Simulation summary

Formula; Symmetry; Method; Remark; Result; experiment
amorphous Si₀.₅La₀.₃₃B₀.₁₇Ox; -; r²SCAN+rVV10; a learned potential made the glass; "v_L 4.73 km s⁻¹; shear wave velocity 2.53 km s⁻¹"; -
orthorhombic In₄Se₃; Pnnm, No. 58; MS2; -; "v_L 3.05 km s⁻¹; shear wave velocity 1.70 km s⁻¹; T_D 185 K"; longitudinal speed of sound 3.15 km/s (polycrystal, ultrasonic measurement), transverse speed of sound 1.81 km/s (polycrystal, ultrasonic measurement), Debye temperature 198 K (from elastic constants, ultrasonic pulse-echo)